At the DFT-PBEsol level, L12 ScAl₃ shows a directionally averaged linear coefficient of thermal expansion (CTE) at room temperature of 12.47 10⁻⁶/K, a Grüneisen constant γ at room temperature of 1.563, a heat capacity at constant pressure (300 K) of 91.16 J/(mol K) and an entropy (298.15 K) of 93.56 J/(mol K). As measured, it has a linear thermal expansion coefficient of 16 10⁻⁶/K (polycrystal, 298 to 1173 K, push-rod dilatometry). At the DFT-PBEsol level, cubic Nb₃Ir [Pm-3n] shows a directionally averaged linear coefficient of thermal expansion (CTE) at room temperature of 5.404 10⁻⁶/K, a Grüneisen constant γ at room temperature of 1.631, a heat capacity at constant pressure (300 K) of 97.00 J/(mol K) and an entropy (298.15 K) of 132.56 J/(mol K). At the DFT (r2SCAN) level, orthorhombic GaN [Cmc2₁] shows a directionally averaged linear coefficient of thermal expansion (CTE) at room temperature of 3.499 10⁻⁶/K, a Grüneisen constant γ at room temperature of 0.808, a heat capacity at constant pressure (300 K) of 35.14 J/(mol K) and an entropy (298.15 K) of 32.08 J/(mol K). In experiments on GaN (P63mc), the standard entropy is 36.4 J/(mol K) (at 298 K, by low-temperature heat-capacity calorimetry). In experiments on GaN (hexagonal, P63mc), the linear thermal expansion coefficient is 5.59 10⁻⁶/K. In experiments on GaN (wurtzite, P63mc), the heat capacity is 35.3 J/(mol K) (300 K). At the PET-OMAD-S (machine-learned potential) level, rock-salt PbSe [Fm-3m] shows a directionally averaged linear coefficient of thermal expansion (CTE) at room temperature of 22.14 10⁻⁶/K, a Grüneisen constant γ at room temperature of 2.206, a heat capacity at constant pressure (300 K) of 51.38 J/(mol K) and an entropy (298.15 K) of 105.36 J/(mol K). As measured, it has a linear thermal expansion coefficient of 19 10⁻⁶/K (298 K), a Grüneisen parameter of 1.65 (NaCl type), a heat capacity of 50.3 J/(mol K) (NaCl type, 300 K) and a standard entropy of 102.5 J/(mol K) (clausthalite, 298.15 K).